Calculations on ScTiPdPt in F-43m, #216 with r²SCAN yield an electrons per atom (filled shells, Pt 5d) of 8.9 and a band centre from the Fermi level (filled shells, Pt 5d) of -4.17 eV.

Calculations on CrCl3 in C2/m, #12 with LAK yield a spin moment of Cr of 2.74 μB. When CrCl3 (R-3) is measured, the ordered moment is 2.86 μB (single crystal, for Cr, 5.5 K, single-crystal neutron diffraction).

Calculations on Cu on Ti's site in Rb2Cu2TiS4 in P42/mcm (in the growth that favours it most) with r2SCAN with HSE06 band edges yield a formation energy with Fermi level at valence band top (charge -2) of 4.01 eV and a formation energy with Fermi level at valence band top (charge -3) of 6.82 eV.

With HSE06, we obtain for Ba2CuMgSb2F14 in P-1, #2 a computed least direct gap of 3.86 eV and a computed band gap with spin-orbit coupling of 3.83 eV.

Calculations on CdPdAu6 in I4/mmm, #139 (at 2 GPa) with r²SCAN yield a lowest optical phonon at the zone centre (negative if imaginary) of 53.28 cm⁻¹.

Calculations on a nearest-neighbor Ta_Hf–La_Zr pair in ordered Hf0.5Zr0.5O2 in Pc, #7 (an ordered alloy) with r²SCAN yield a binding energy (positive if they attract) (La_Zr(0) + Ta_Hf(+1) → La_Zr–Ta_Hf(+1)) of 0.16 eV, a binding energy (positive if they attract) (La_Zr(-1) + Ta_Hf(+1) → La_Zr–Ta_Hf(0)) of 0.31 eV and a binding energy (positive if they attract) (La_Zr(-1) + Ta_Hf(0) → La_Zr–Ta_Hf(-1)) of 0.19 eV.

Calculations on TlSbF4 in P21/c, #14 with r²SCAN yield a strongest Raman line of 518 cm-1, a strongest Raman line percent of area of 27, a strongest Raman line efficiency of 98 ×10⁻⁹ per cm per sr, a total Raman efficiency of 360 ×10⁻⁹ per cm per sr and a mean electronic permittivity of 3.05.

With HSE06, we obtain for LuPO4 in I41/a, #88 a computed least direct gap of 7.91 eV and a computed band gap with spin-orbit coupling of 7.84 eV. As measured, LuPO4 (I41/amd) has an optical gap of 8.6 eV (host exciton creation energy) and a band gap of 8.3 eV.

Calculations on TiCoNi2 in P4/mmm, #123 with mBEEF yield a density of states within about 0.2 eV of the Fermi level of 0.409 states/eV per atom, a mean Fermi velocity of 2.350 10⁵ m/s, a spin polarisation near the Fermi level of -87.64 % and a largest spin moment on one atom of 0.922 μB.

With MACE-MPA-0 (machine-learned potential), we obtain for WNi4 in I4/mmm, #139 a lowest optical phonon at the zone centre (negative if imaginary) of 100.0 cm⁻¹.

Calculations on CdZnSn2Sb4 in I-4 with HSE06+D3 yield a computed band gap of 0.6 eV.

Calculations on Na2ZnSnCl6 in R3 with GGA-PBEsol yield a shear modulus (Hill average) of 9.81 GPa, a Young's modulus (Hill average) of 26.70 GPa, an elastic constant C11 of 46.39 GPa, an elastic constant C12 of 25.57 GPa and an elastic constant C13 of 25.27 GPa.

Calculations on BaSrScNbO6 in Cm, #8 (+1% biaxial strain in the (001) plane) with RS-DDH yield a computed smallest direct gap of 4.787 eV.

Calculations on a film of cubic V3Si(111) on trigonal TiTe2(0001) with r2SCAN+rVV10 yield a work of separation of 2.29 J/m², a shortest distance across of 2.61 Å and a contact potential of -1.12 eV.

Calculations on fredrikssonite (Mg2MnO2(BO3)) with r2SCAN+U and HSE06 yield a strongest infrared line of 1262 cm-1, a strongest infrared line's intensity of 1261 km/mol, a total infrared intensity of 6780 km/mol and a highest polar longitudinal frequency of 1371 cm-1.

Calculations on Sr2Mn2O5 in Pbam, #55 with r2SCAN+U yield an electrons per atom (filled shells, Mn 3d) of 5.0, a band centre from the valence band top (filled shells, Mn 3d) of -3.40 eV, an electrons per atom (filled shells, O 2p) of 5.2 and a band centre from the valence band top (filled shells, O 2p) of -2.51 eV.

With r²SCAN, we obtain for W2FeB2 in P4/mbm a shear modulus of 199 GPa and a Young's modulus of 493 GPa.

Calculations on K2LiScI2Br4 in I4/m (+0.75% biaxial strain in the (110) plane) with GGA-PBEsol yield a lowest optical phonon at the zone centre (negative if imaginary) of 14.06 cm⁻¹, a mean electronic relative permittivity of 3.862 and a long-wavelength refractive index (mean over directions) of 1.965.

Calculations on Ba3Zn3Al in C2/m, #12 with r²SCAN yield a volume of 32 Å³/atom.

With r²SCAN, we obtain for ordered Sr0.5Ca0.5MgIn2 in R-3m, #166 a shear modulus of 19.1 GPa, a Young's modulus of 48.2 GPa, a Poisson ratio of 0.26, a density of 4.66 g/cm³, a hydrostatic bulk modulus of 31.0 GPa and a universal anisotropy index of 3.0.

Calculations on the (20-1) surface of Sc5SbTe5 in C2/m, #12 (Sc3SbTe2-terminated, with Sc2Te3 beneath) with r2SCAN+rVV10 yield a work function of 3.6 eV.

Calculations on ordered Ba0.5Ca0.5In0.5Ga0.5 in F-43m, #216 with r²SCAN yield a unscreened plasma energy of free electrons of 3.86 eV, a lowest plasmon of 9.95 eV, a plasmonic quality −ε1/ε2 at 633 nm of 0.66, a sunlight absorbed by an opaque piece of 33 %, a daylight through a 10 nm film of 33 % and a mean interband ε2 from 800 to 2500 nm of 28.

With r²SCAN, we obtain for YCo2Ag in P4/mmm, #123 (on the lattice of ScCo2Ag) a lowest optical phonon at the zone centre (negative if imaginary) of 119.4 cm⁻¹.

Calculations on half-Heusler NbFeSb(110) covered by cubic C(110), lattice match 2 with r2SCAN+rVV10 with HSE06 band edges yield a valence offset (film less substrate) of -0.209 eV and a conduction offset (film less substrate) of 3.84 eV.